Simulation summary

* hexagonal Ba2SrCl6 in P-62m: r2SCAN E_f -2.90 eV atom⁻¹
* trigonal CsPuVI6 in P312: r²SCAN+U magnetisation μ0M 0.21 T
* rhombohedral Ba8Ag3Au in R-3m: r²SCAN+rVV10 bulk modulus B0 12 GPa
* Cs3MoReO8 in R3m: r2SCAN electric field gradient (EFG) Vzz at molybdenum nuclei -1.44 ×10²¹ V/m², asymmetry parameter of the electric field gradient at Mo 0.00, absolute value of the nuclear quadrupole coupling constant of molybdenum 0.765 MHz, highest zero-field quadrupole resonance frequency of the Mo nuclei 0.229 MHz, electric field gradient (EFG) Vzz at rhenium nuclei 0.69 ×10²¹ V/m², asymmetry parameter of the electric field gradient at Re 0.00
* tetragonal RbNa2PO4 in I-42m: r2SCAN electric field gradient (EFG) Vzz at rubidium nuclei -1.71 ×10²¹ V/m², asymmetry parameter of the electric field gradient at Rb 0.00, absolute value of the nuclear quadrupole coupling constant of rubidium 5.51 MHz, highest zero-field quadrupole resonance frequency of the Rb nuclei 2.76 MHz, electric field gradient (EFG) Vzz at sodium nuclei 1.63 ×10²¹ V/m², asymmetry parameter of the electric field gradient at Na 0.00
* trigonal Sc5Hf6B10C6 in P-3m1: r²SCAN+rVV10 magnetization M 0.00 Bohr magnetons per atom
* orthorhombic MnCr2TeO8 in Cmmm: HSE06 theoretical Eg 1.49 eV
* BaCe2ZnP4 in Cmcm: r²SCAN+rVV10 ⟨V_Bader⟩(Ba) 27.2 Å^3, ⟨V_Bader⟩(Ce) 19.7 Å^3, ⟨V_Bader⟩(Zn) 13.9 Å^3, ⟨V_Bader⟩(P) 29.5 Å^3
* V3CrFe2 in P4/mmm: r2SCAN (ρλ)_max (worst transport axis) 11.1 ×10⁻¹⁶ Ω m², spin polarization P of the electric current 28 %
* Zr2IrAl3 in P63/mmc: r2SCAN mean atomic volume 17.0 Å³/atom
* cubic Zr6Pt7Al16 in Fm-3m: r2SCAN colour parameter L* 76, a* coordinate in CIELAB color space -5, CIELAB b* (+ yellow, − blue) 0.00, CIE 1976 a,b chroma 5
* Sb(0001) deposited on LaInO3(001) (orthorhombic perovskite structure): r²SCAN+rVV10 (remark: this method failed a lab check: a work of adhesion's change between two substrates) work of separation W_sep 0.50 J/m², work of adhesion Wad (at most 2γ_metal) 0.50 J/m², contact angle θ 49 degrees
* rhombohedral SnGe4Te4Se in R3m: r²SCAN+SOC (remark: The undoped crystal's own electrons and holes change the coefficient by 10 μV/K or more up to 10¹⁸ per cm³ at 600 K and up to 10¹⁹ at 900 K, and the second set's often at heavier doping and lower temperature too. Those values hang on the gap, and on giving electrons and holes the same relaxation time. r2SCAN usually makes a gap too narrow. HSE06 gives these bands a gap of 0.61 eV) undoped Seebeck coefficient at room temperature in the density-of-states scattering model -383 μV/K, undoped Seebeck coefficient at 600 K in the density-of-states scattering model -146 μV/K, undoped Seebeck coefficient at 900 K in the density-of-states scattering model -44 μV/K
* hexagonal Hf4GaC2Te in P-6m2: r2SCAN bulk modulus B0 148 GPa
* rhombohedral NiHf(BO3)2 in R-3: r²SCAN+U largest atomic magnetic moment 1.74 μB, magnetisation μ0M 0.00 T, E(lowest non-FM order) − E(FM) -1 meV per magnetic atom
* BaPb3Br4F4 in P4mm: HSE06 theoretical minimum direct band gap 3.91 eV, theoretical Eg^SOC 3.53 eV, theoretical direct band gap with SOC 3.53 eV
* triclinic Gd2W4O15 in P-1, (010) face, top layer O, then O and W, from the bulk band edges: r2SCAN surface ionization potential (IP) 7.98 eV
* Fm-3m SrCl2(110) on Fm-3m CaF2(110), fit 2: r²SCAN+rVV10 work of separation W_sep 0.572 J/m², shortest interatomic distance across the interface 2.43 Å, dipole-induced potential shift at the interface 1.25 eV
* 6-MnP4, (010) face, top layer half a plane of P, then P, from the bulk band edges: r2SCAN conduction band minimum below the vacuum level 4.51 eV
* Hf2VFe3 in R-3m, (10-11) surface, ending in half a plane of Fe over Hf: r2SCAN Δz of surface Fe (positive away from the slab center) -0.20 Å
* orthorhombic Y2In in Pnma: r2SCAN mean atomic volume 28.9 Å³/atom; vs experiment: Y2In (P63/mmc): volume 28.26 Å³/atom (diffraction)
* Ni16GeP5 in P-1: r2SCAN (ρλ)_max (worst transport axis) 38.2 ×10⁻¹⁶ Ω m²
* monoclinic Rb2K3AgBr6 in C2/m: r²SCAN+rVV10 electric field gradient (EFG) Vzz at rubidium nuclei 1.35 ×10²¹ V/m², asymmetry parameter of the electric field gradient at Rb 0.69, absolute value of the nuclear quadrupole coupling constant of rubidium 4.35 MHz, highest zero-field quadrupole resonance frequency of the Rb nuclei 2.34 MHz, electric field gradient (EFG) Vzz at silver nuclei -4.82 ×10²¹ V/m², asymmetry parameter of the electric field gradient at Ag 0.20
* tetragonal Mn2RhPt9 in P4/mmm: r2SCAN manganese 3d occupation number per atom 5.5, centre of gravity of the occupied Mn 3d states with respect to the Fermi energy -2.97 eV, rhodium 4d occupation number per atom 8.2, centre of gravity of the occupied Rh 4d states with respect to the Fermi energy -2.72 eV, platinum 5d occupation number per atom 9.0, centre of gravity of the occupied Pt 5d states with respect to the Fermi energy -3.53 eV